Experimental results

[lab-measured] Mg2Si (CaF2 type, Fm-3m, Z = 4): unit cell volume = 262.1 Å³, or 21.85 Å³ per atom
[lab-measured] Hg2GeO4 (Fddd, Z = 8): unit cell volume = 803.6 Å³, or 14.35 Å³ per atom
[lab-measured] Nb3Os (Pm-3n, Z = 2, diffraction): unit cell volume = 135.4 Å³, or 16.93 Å³ per atom
[lab-measured] V (A2, Im-3m, 2 atoms per cell, 298 K): unit cell volume = 27.65 Å³, or 13.82 Å³ per atom
[lab-measured] K2Zn(CN)4 (spinel, Fd-3m, 88 atoms per cell): unit cell volume = 1984 Å³, or 22.54 Å³ per atom
[lab-measured] Fe3Sn (D0_19, P63/mmc, 8 atoms per cell, phase stable 760-900 C): unit cell volume = 112.6 Å³, or 14.07 Å³ per atom
[lab-measured] Tl9Pd13 (P-3m1, 22 atoms per cell, diffraction): unit cell volume = 390.8 Å³, or 17.76 Å³ per atom
[lab-measured] BaSi2 (Pnma, 24 atoms per cell, diffraction): unit cell volume = 696.6 Å³, or 29.03 Å³ per atom
[lab-measured] Cs4PbBr6 (trigonal, R-3c, hexagonal axes, 66 atoms per cell, hexagonal setting, powder X-ray diffraction): unit cell volume = 2828 Å³, or 42.84 Å³ per atom
[lab-measured] Nb5Te4 (Ti5Te4 type, I4/m, 18 atoms per cell): unit cell volume = 389.3 Å³, or 21.63 Å³ per atom
[lab-measured] AlP (F-43m, Z = 4, 298 K): unit cell volume = 163.1 Å³, or 20.39 Å³ per atom
[lab-measured] NaHg2 (modified AlB2 type, P6/mmm, Z = 1): unit cell volume = 70.75 Å³, or 23.58 Å³ per atom
[lab-measured] ZrSiTe (tetragonal, P4/nmm, Z = 2, single crystal): unit cell volume = 129.3 Å³, or 21.55 Å³ per atom
[lab-measured] BaZnGaF7 (P21/c, 40 atoms per cell, 295 K, diffraction): unit cell volume = 524.3 Å³, or 13.11 Å³ per atom
[lab-measured] Eu3Ga4Ge6 (C2/m, 52 atoms per cell, diffraction): unit cell volume = 1146 Å³, or 22.04 Å³ per atom
[lab-measured] AgFe3(OH)6(SO4)2 (argentojarosite, R-3m, hexagonal axes, 78 atoms per cell): unit cell volume = 773.9 Å³, or 9.92 Å³ per atom
[lab-measured] KEr2CuSe4 (Cmcm, Z = 4, diffraction): unit cell volume = 790 Å³, or 24.69 Å³ per atom
[lab-measured] FeCu2SnSe4 (I-42m, Z = 2, polycrystal, X-ray diffraction): unit cell volume = 366.4 Å³, or 22.90 Å³ per atom
[lab-measured] LaB3O6 (C2/c, Z = 4, diffraction): unit cell volume = 421.1 Å³, or 10.53 Å³ per atom
[lab-measured] Sr2Nb2O7 (Cmc21, Z = 4): unit cell volume = 597.4 Å³, or 13.58 Å³ per atom
[lab-measured] SiC (R3m, hexagonal axes, 30 atoms per cell): unit cell volume = 309.7 Å³, or 10.32 Å³ per atom
[lab-measured] Li3N (hexagonal, P6/mmm, Z = 1): unit cell volume = 44.65 Å³, or 11.16 Å³ per atom
[lab-measured] SrAl2Ge2 (trigonal CaAl2Si2-type, P-3m1, 5 atoms per cell, 300 K, powder X-ray diffraction): unit cell volume = 115.1 Å³, or 23.03 Å³ per atom
[lab-measured] K3Na8MgS6N2O36 (R-3, hexagonal axes, 168 atoms per cell, diffraction): unit cell volume = 2513 Å³, or 14.96 Å³ per atom